Simulation summary

r2SCAN+rVV10 run on Ba-Ni-Zn compound Ba2Ni2Zn in R-3m finished: number of interstitial electrons per formula unit = 0.07
r2SCAN+rVV10 run on Hf3S3Se2Te in P3m1 (remark: without LO-TO splitting) finished: highest Γ-point phonon frequency = 317 1/cm
r2SCAN run on scheelite-type KIO4, on the r2SCAN+D4 structure finished: clamped-ion dielectric permittivity ε(∞) = 2.68
r2SCAN with HSE06 band edges run on InGa3O6 in Cm, F on O's site, site 2a at 0.99 0 0.68, in the growth that favours it most (remark: The perfect crystal gains by a distortion that a defect or a carrier set off in another calculation, so it is probably unstable at 0 K, and these numbers are for the undistorted form) finished: formation energy in the +1 charge state with the Fermi level at the valence band maximum = -3.20 eV, formation energy in the 0 charge state with the Fermi level at the valence band maximum = 0.12 eV
LDA run on Rb2Pt3S4 in Fmmm, -2% biaxial strain in the (001) plane finished: calculated smallest valence-to-conduction band gap at the same k-point = 1.279 eV
r2SCAN run on Ti4InN2S in P-6m2, -1.2% biaxial strain in the (11-20) plane finished: a-axis lattice constant = 3.111 Å, unit-cell parameter c = 12.33 Å, mass density = 5.832 g/cm³, average distance from each atom to its closest neighbor = 2.236 Å, min. Ti–1NN distance = 2.062 Å, longest center-to-vertex distance in the Ti coordination polyhedron = 2.131 Å
r2SCAN run on NbFe2Pt3 in P4/mmm finished: mean atoms-in-molecules (AIM) basin volume for Nb = 12.8 Å³, mean atoms-in-molecules (AIM) basin volume for Fe = 10.3 Å³, mean atoms-in-molecules (AIM) basin volume for Pt = 18.2 Å³
r2SCAN run on Nb-Rh-Al compound NbRh2Al3 in P4/mmm finished: unscreened plasma energy of the conduction electrons = 4.38 eV, lowest bare plasma energy over all polarisations = 4.09 eV, lowest plasmon frequency = 19.37 eV, plasmonic quality factor −ε_1/ε_2 at 633 nm = 0.12, α_s (opaque sample) = 43 %, visible light transmittance of a 10 nm film = 26 %
r2SCAN+rVV10 shifted to the HSE06 gap run on Ra2MgAs2 in Ibam finished: n(0) = 2.85, clamped-ion dielectric permittivity ε(∞) = 8.11, RI at 589 nm = 3.47, zero-frequency electronic birefringence Δn(0) = 0.126, 589 nm birefringence = 0.246, optical absorption edge at 1 μm⁻¹ (direct transitions only) = 1.42 eV
r2SCAN+U+rVV10 run on NH4V(HPO3)2 in Cmc21 finished: absolute value of the nuclear quadrupole coupling constant of vanadium = 9.10 MHz, highest nuclear quadrupole resonance frequency of vanadium = 1.87 MHz
r2SCAN run on MgCN2 in R-3m finished: average volume per atom = 10.9 Å³/atom
r2SCAN run on Mn5PdPt6 in Immm finished: plasma frequency ω_p = 3.09 eV, RMS Fermi velocity = 3.72 ×10⁵ m/s, electrical resistivity times electron MFP = 21.1 ×10⁻¹⁶ Ω m², minimum plasma frequency = 2.59 eV, Drude plasma energy (maximum over directions) = 3.79 eV, resistivity–mean free path product along the best axis = 14.5 ×10⁻¹⁶ Ω m²
r2SCAN+U run on cobalt manganese oxide Co5Mn3O16 in Cm finished: b-axis electron effective mass = 13 m₀, electron effective mass at 22° from the normal to the ab plane = 33 m₀
r2SCAN run on amorphous Si60N40 (at.%, density 2.742 g/cm³) (remark: a learned potential made the glass) finished: static k value = 13.043
r2SCAN+rVV10 run on C18H22N4O8 in P-1 finished: single-crystal elastic constant C45 = -0.3 GPa, single-crystal elastic constant C46 = -1.8 GPa, single-crystal elastic constant C56 = 0.6 GPa
r2SCAN run on gold scandium oxide AuSc3O6 in P-1, at 600 K finished: lattice contribution to the thermal conductivity parallel to a = 4.6 W/mK, b-axis lattice thermal conductivity = 4.2 W/mK, κ_lat (c axis) = 3.1 W/mK
PBEsol run on Ga2PSb in P3m1, P3m1 order with 50% unlike pairs finished: calculated electronic band gap = 0.00 eV
r2SCAN run on Mg-Au compound MgAu4 in Imma finished: 5d orbital population per Au atom (occupied states) = 9.8, centroid of the occupied Au 5d PDOS (E_F = 0) = -4.58 eV
r2SCAN run on Ti2Fe2RhIrGa2 in P-4m2 finished: d_NN(Fe–Ga) = 2.57 Å, d_NN(Rh–Ga) = 2.57 Å, d_NN(Ti–Fe) = 2.57 Å, d_NN(Ti–Ir) = 2.58 Å
r2SCAN run on In-Sn compound InSn3 in P-6m2 finished: real relative permittivity (n² − k²) at 633 nm = -42, imaginary part of the dielectric function at 633 nm = 17
PBE run on tetragonal WSi2 in I4/mmm finished: elastic stiffness coefficient c33 = 532 GPa, elastic stiffness coefficient c44 = 199 GPa, elastic stiffness coefficient c66 = 200 GPa [expt.: C33 552.3 GPa, C44 211.6 GPa, C66 217.5 GPa]
r2SCAN run on Mg-Zr-Zn compound MgZr3Zn2 in P4/mmm finished: single-crystal elastic constant C11 = 130 GPa, single-crystal elastic constant C12 = 81.1 GPa, single-crystal elastic constant C13 = 82.0 GPa, single-crystal elastic constant C33 = 112 GPa, single-crystal elastic constant C44 = 71.2 GPa, single-crystal elastic constant C66 = 67.5 GPa
OFR2 run on Ta5Cr3 in P4/mmm finished: density of electronic states g(E) within roughly 0.2 eV on either side of the Fermi level = 1.190 states/eV per atom
r2SCAN+rVV10 run on Ba2PdAgSb2 in P-6m2 finished: incompressibility = 52 GPa